Computed values

When ZrNBr (space group R-3m) is calculated with HSE06, the calculated band gap is 2.35 eV.

We ran r2SCAN+rVV10 on hexagonal Sr(101̄1) on top of cubic MgPd(110) and found that its work of separation is 1.53 J/m², its shortest distance across is 2.89 Å and its contact potential is -1.66 eV.

When TiTa2Cr (space group P4/mmm) is calculated with r²SCAN, the volume is 16.1 Å³/atom.

When CoZn₂MnSe₄ (space group P4̄2m) is calculated with HSE03, the lowest optical phonon at the zone centre (negative if imaginary) is 64.76 cm⁻¹.

When ScGdS₃ (space group Pnma) is calculated with r²SCAN, the energy above hull is 0.0 meV/atom, the cohesive energy is 5.67 eV/atom and the density is 4.60 g/cm³.

When NbLi₆CsO₆ (space group R3̄m) is calculated with r²SCAN, the electron density of states mass is 5.5 m_e, the effective density of conduction states at 300 K is 3.3e+20 per cm³, the distance to the next conduction band is 0.14 eV, the hole mass is 2.1 m_e, the hole density of states mass is 2.2 m_e and the effective density of valence states at 300 K is 8e+19 per cm³.

As measured, unstrained PbTe (Fm-3m) has a volume of 33.61 Å³/atom (298 K, diffraction). When PbTe (space group P6₃/mmc) (+1% uniaxial deformation along [0001]) is calculated with SCAN, the volume is 34.7 Å³/atom.

When Hf₂NbSiC₄ (space group P3m1) is calculated with N12, the formation energy is 0.03 eV/atom.

When Pb₂As₃O₆Br (space group P2₁/m) is calculated with Meep, on r2SCAN+rVV10 with the gap of HSE06, the wire-grid extinction ratio at 248 nm is 7.6 dB and the wire-grid transmittance at 248 nm is 75 %.

We ran HISS on the (0001) surface of CmCl3 (space group P63/m) (8.2 Å film) and found that its calculated band gap is 6.16 eV.

We ran r2SCAN with HSE06 band edges on Oᵢ in Y₂MoO₁₂Se₃ (space group P1̄) (remark: further charges may be stable) and found that its emission width at 300 K (electron capture at charge +1) is 0.78 eV.

We ran r2SCAN+SOC on electron transport in BeCdTe₂ (space group Pmn2₁) and found that its highest power factor over relaxation time (with a coefficient of at least 100 microvolt per K, 300 K) is 4.2 ×10¹⁰ W/(m K² s) and its highest power factor over relaxation time (with a coefficient of at least 100 microvolt per K, 600 K) is 29 ×10¹⁰ W/(m K² s).

When Al₂NbTi₃ (space group P3̄m1) is calculated with r²SCAN, the mean interband ε2 from 800 to 2500 nm is 34.

When Ca2LaNbO6 (space group R3) is calculated with r²SCAN, the nearest neighbours (Nb–O) is 1.95 Å, the nearest neighbours (Ca–O) is 2.27 Å and the nearest neighbours (La–O) is 2.30 Å.

When electron transport in Bi₂Co₂NbSc (space group Pmn2₁) is calculated with r2SCAN+SOC (remark: The undoped crystal's own electrons and holes change the coefficient by 10 μV/K or more up to 10¹⁸ per cm³ at 600 K and up to 10¹⁹ at 900 K, and the second set's often at heavier doping and lower temperature too. Those values hang on the gap, and on giving electrons and holes the same relaxation time. HSE06 gives these bands a gap of 1.01 eV), the Seebeck coefficient at 900 K (doping 1e+18 per cm³) is -159 μV/K, the Seebeck coefficient at 900 K (doping 1e+19 per cm³) is -507 μV/K, the Seebeck coefficient at 900 K (doping 1e+20 per cm³) is -392 μV/K and the Seebeck coefficient at 900 K (doping 1e+21 per cm³) is -199 μV/K.

We ran r²SCAN on Mg3Zn2O5 (space group I4/mmm) and found that its magnetic moment is 0.00 μB/atom.

When Nb₄N₅ (space group I4/m) (under uniaxial strain of +1.5% in the [100] direction, other dimensions fixed) is calculated with MACE-MPA-0 (machine-learned potential), the lowest optical phonon at the zone centre (negative if imaginary) is 87.87 cm⁻¹.

When ordered Sc₀.₅In₀.₂₅Al₀.₂₅N (space group P3m1) (8 GPa) is calculated with r²SCAN, the lowest optical phonon at the zone centre (negative if imaginary) is 135.0 cm⁻¹, the mean lattice thermal conductivity at 300 K is 23.15 W/(m K), the lattice thermal conductivity across the c axis at 300 K is 20.49 W/(m K), the lattice thermal conductivity along the c axis at 300 K is 28.48 W/(m K) and the mean lattice thermal conductivity at 300 K with a single isotope of each element is 23.18 W/(m K).

We ran WC on ZnCdMgSe₂S (space group C2) and found that its electron effective mass is 0.13 m_e.

We ran HISS on Y₂CTe (space group P6₃/mmc) and found that its calculated band gap by HISS is 0.00 eV.

When Rh₃Ni₂Y (space group P6/mmm) is calculated with r²SCAN, the field gradient Vzz (Y) is 4.53 ×10²¹ V/m², the field gradient's asymmetry (Y) is 0.00, the field gradient Vzz (Ni) is 1.84 ×10²¹ V/m², the field gradient's asymmetry (Ni) is 0.00, the quadrupole coupling size (Ni) is 7.22 MHz and the highest NQR line (Ni) is 3.61 MHz.

When IrBi₂O₆ (space group P4₂/mnm) is calculated with r²SCAN, the states at Fermi level with spin-orbit coupling is 0.20 per eV per atom.

When Dy₂Te₄O₁₁ (space group C2/c) is calculated with r²SCAN (remark: 4f levels left out), the energy above hull is 0.0 meV/atom, the density is 6.82 g/cm³ and the formation energy with spin-orbit coupling is -1.997 eV/atom.

When ordered In₀.₄Al₀.₆Sb₀.₈As₀.₂ (space group R3m) is calculated with PET-OMAD-S (machine-learned potential), the lowest optical phonon at the zone centre (negative if imaginary) is 27.57 cm⁻¹.